Calculated properties

crystal & space group & case & theory & remark & result & measured \\
\hline
orthorhombic V$_2$O$_5$ & Pnma, orthorhombic & electron transport & HSE06 + spin-orbit coupling & - & S at carrier concentration 1e+18 cm⁻³ and T = 300 K -694 uV/K; S at carrier concentration 1e+19 cm⁻³ and T = 300 K -495 uV/K; S at carrier concentration 1e+20 cm⁻³ and T = 300 K -300 uV/K; S at carrier concentration 1e+21 cm⁻³ and T = 300 K -124 uV/K & - \\
VFe2Pt2 & C2/m & - & r2SCAN & - & D(E$_F$) with spin-orbit interaction 0.65 per eV per atom; cohesive energy E$_c$ including the spin-orbit interaction 5.19 eV/atom & - \\
rhombohedral Bi$_2$SeS$_2$ & R-3m, rhombohedral & - & AMSET without the carriers' screening of phonons (r2SCAN's bands fitted to HSE06's, with spin-orbit coupling) & - & electron mobility at 600 K (AMSET) 68 cm² V⁻¹ s⁻¹; (S²σ)_max (n-type, T = 600 K, AMSET) 4.1 μW/(cm K²); Seebeck coefficient calculated with AMSET at 600 K and an electron concentration of 10¹⁹ cm⁻³ -201 uV/K; ZT at optimal n-type doping (T = 600 K, assumed κ$_L$) 0.21; μ$_e$ (AMSET, 600 K, second-best axis) 96 cm² V⁻¹ s⁻¹; electron POP scattering rate at 600 K (undoped crystal) 118.8 per ps & - \\
monoclinic Tl$_4$SClF & P2$_1$/m, monoclinic & - & r2SCAN+rVV10 & - & hull distance 69 meV per atom; cohesion energy 3.10 eV/atom; density ρ 7.72 g/cm3; energy of formation including the spin-orbit interaction -0.917 eV/atom & - \\
rhombohedral CuAlF$_6$ & R-3, rhombohedral & - & HSE06 & - & high-frequency dielectric constant ε$_∞$ 2.74; optical refractive index 1.66; linear birefringence 0.029; R (below E$_g$) 0.061; optical polarizability 7.45 Å³ per formula unit & - \\
orthorhombic ScWMo & Imma, orthorhombic & - & r2SCAN & - & density of states at the Fermi level 1.04 per eV per atom & - \\
monoclinic CuNb$_2$O$_6$ & C2/m, monoclinic & - & r2SCAN & - & magnetic moment per atom 0.00 μ_B/atom & - \\
monoclinic CsSm(CO$_3$)$_2$ & C2/c, monoclinic & N substituting for O, crystallographic site 8f, atomic coordinates (0.09, 0.38, 0.1) & r2SCAN with HSE06 band edges & - & E$_{ZPL}$ (electron capture, initial charge 0) 3.31 eV; E$_{rel}$ (e⁻ capture at q = 0) 1.47 eV; mean phonon energy ħω for electron capture at q = 0 78 meV; vertical emission energy for radiative electron capture by the 0 state 1.84 eV; full width at half maximum of the emission band at 300 K for electron capture at charge 0 0.84 eV & - \\
orthorhombic ZrTiPd & Cmcm, orthorhombic & - & LDA & doubtful: it includes the strain energy of another functional's geometry & formation energy -0.43 eV/atom & - \\
monoclinic Li$_3$Ca$_2$SbO$_6$ & C2/m, monoclinic & - & r2SCAN+U, scaled to measurement & - & photoluminescence (PL) emission energy of divalent manganese from r2SCAN with a Hubbard U correction 1.67 eV & - \\
monoclinic Pb$_3$GeTeSSe$_2$ & C2/m, monoclinic & - & PBEsol & - & computed band gap 0.22 eV & - \\
orthorhombic La$_2$MgAl$_2$ & Cmmm, orthorhombic & - & r2SCAN & - & width of the hyperbolic region 0.00 eV; average imaginary part of the interband relative permittivity (800–2500 nm) 27 & - \\
epsilon-Ti2N & P42/mnm & -1% biaxial strain in the (110) plane & LDA & - & average volume per atom 11.6 A^3/atom & unstrained Ti2N (P42/mnm): volume = 12.37 Å³/atom (diffraction) \\
Ca4RhO6 & R-3c & - & r2SCAN & may be too low, without LO-TO splitting & phonon cutoff frequency 635 cm⁻¹ & - \\
ReTeSCl4 & #82 & - & r2SCAN+rVV10 & - & electron effective mass m$_n$* (density of states) 7.2 m_0; CB effective density of states at 300 K 4.8e+20 cm^-3; splitting between the lowest and second-lowest conduction bands 0.00 eV; hole effective mass 18 m_0; valence-band density-of-states effective mass 15 m_0; 300 K effective density of valence-band states N$_V$ 1.5e+21 cm^-3 & - \\
Pm6CrSi2S14 & P1 & - & r2SCAN & - & m*$_h$ (13° off [1−1−1]) 5.3 m_0; m*$_h$ (20° off [111]) 17 m_0; m*$_h$ (8° off [01−1]) 28 m_0 & - \\
tetragonal ZrNbMo & I4mm, tetragonal & - & r2SCAN & - & Zr 4d PDOS at E$_F$ (states/eV/Zr atom) 0.94; Nb 4d PDOS at E$_F$ (states/eV/Nb atom) 0.95; Mo 4d PDOS at E$_F$ (states/eV/Mo atom) 1.24 & - \\
Ra2CaWO6 & Fm-3m & temperature: 300 & derived from AMSET without the carriers' screening of phonons (r2SCAN's bands fitted to HSE06's, with spin-orbit coupling), and from the phonons' Boltzmann equation (r2SCAN+U) & - & dimensionless figure of merit at 900 K, optimised over electron concentration, with the phonon thermal conductivity scaled from 300 K 0.32 & - \\
orthorhombic ordered YSe$_{0.75}$S$_{0.25}$ & Cmmm, orthorhombic & - & r2SCAN & - & fraction of daylight transmitted by a 10-nm-thick film 63 %; width of the hyperbolic region 0.00 eV; average imaginary part of the interband relative permittivity (800–2500 nm) 27 & - \\
monoclinic Ba$_3$Ga$_3$N$_5$ & C2/c, monoclinic & - & the Wannier-Mott model (on r2SCAN's masses and permittivity) & - & exciton binding energy E$_b$ (Wannier–Mott model) 0.101 eV; a$_{exc}$ (Wannier-Mott) 11.8 Å & - \\
Li2Si2O5 & Pbcn & at 600 K & r2SCAN & - & median heat-carrier MFP 14 nm; v$_{median}$ of heat-carrying phonons 3.8 km/s; median phonon lifetime (heat-carrying modes) 3.5 ps & - \\
orthorhombic Zr$_3$Nb$_3$N$_4$O$_6$ & Amm2, orthorhombic & - & SevenNet-0 (machine-learned potential) & - & formation energy -2.14 eV/atom & - \\
K4CaU3S12 & Im-3m & - & r2SCAN+rVV10 & - & average Bader volume of K 23.0 Å^3; average Bader volume of Ca 12.7 Å^3; average Bader volume of U 17.2 Å^3; average Bader volume of S 32.7 Å^3 & - \\
monticellite (CaMgSiO4) & Pnma & temperature: 300, mass of: Ca, mass: 300.0 & Boltzmann equation in r2SCAN, with Ca's mass set to 300 & - & average lattice thermal conductivity at 300 K (BTE, r2SCAN) with the atomic mass of one element changed 4.49 W/mK; phonon thermal conductivity κ$_{ph}$ in the highest-κ direction at 300 K, from the Boltzmann equation with r2SCAN and a modified mass for one element 5.28 W/mK; smallest principal component of the lattice thermal conductivity tensor at 300 K from the Boltzmann transport equation with r²SCAN and a modified mass for one element 3.18 W/mK; ratio of κ$_{ph}$ along the most conductive direction to that along the least conductive at 300 K with one element assigned a different mass (Boltzmann transport, r²SCAN meta-GGA) 1.66; direction-averaged κ$_L$ at 300 K without isotope scattering (r2SCAN phonon BTE, modified atomic mass for one element) 4.67 W/mK; average frequency-normalised phonon broadening at 300 K from Boltzmann transport in r2SCAN with a modified mass for one element 1.65 % & - \\
tetragonal Cs$_2$AgAuCl$_6$ & I4/mmm, tetragonal & T/K = 300 & r2SCAN+rVV10 & - & median heat-carrier MFP 8.5 nm; v$_{median}$ of heat-carrying phonons 1.5 km/s; median phonon lifetime (heat-carrying modes) 4.8 ps & - \\
hexagonal Sc$_3$Pt$_2$Ga$_3$ & P-62m, hexagonal & - & r2SCAN & - & formation energy -0.95 eV/atom & - \\
amorphous Si0.6Ti0.4O2 on 4H-SiC & - & - & r2SCAN with hybrid band edges & a learned potential made the glass & VBM of 4H-SiC relative to Si$_{0.6}$Ti$_{0.4}$O$_2$ 2.84 eV & - \\
elpasolite Cs$_2$NaBiCl$_6$ & - & - & r2SCAN and r2SCAN+rVV10 & has imaginary modes & largest ω$_{LO}$ among the polar modes 274 cm⁻¹ & - \\
monoclinic Tl$_2$AgVCl$_6$ & C2/m, monoclinic & - & r2SCAN + spin-orbit coupling & - & V orbital moment for magnetization along the b axis -0.037 μB & - \\
monoclinic Ca$_2$V$_2$O$_7$(O$_2$) & C2/c, monoclinic & - & r2SCAN & - & 1D u$_{rms}$(Ca) at 0 K 0.052 Å; 1D u$_{rms}$(V) at 0 K 0.041 Å; 1D u$_{rms}$(O) at 0 K 0.078 Å & - \\
orthorhombic Sr$_2$Au$_3$Ga$_4$Si$_2$ & Cmmm, orthorhombic & - & r2SCAN & - & real part ε$_1$ of the complex permittivity for 633 nm light -2.8; dielectric loss factor ε″ at 633 nm wavelength 15 & - \\
Na8SF6 & R-3 & on the lattice of Ag8SF6 & PBEsol+D3(BJ) & - & computed band gap 2.89 eV & - \\